NbNaRb2O4 (No. 121)
functional: DFT-PBEsol
remark: without LO-TO splitting
top optical phonon: 796 cm-1

Zr3MgN (No. 47)
functional: DFT-HSE06
remark: without LO-TO splitting
top optical phonon: 588 cm-1

Al8Cu (No. 139)
functional: DFT-HSE06
remark: without LO-TO splitting
top optical phonon: 312 cm-1

cubic ruthenium ditelluride
functional: DFT-r2SCAN
remark: without LO-TO splitting
top optical phonon: 229 cm-1
experiment: highest zone-centre phonon 247 cm⁻¹ (single crystal, 80 K, far-infrared reflectance peak)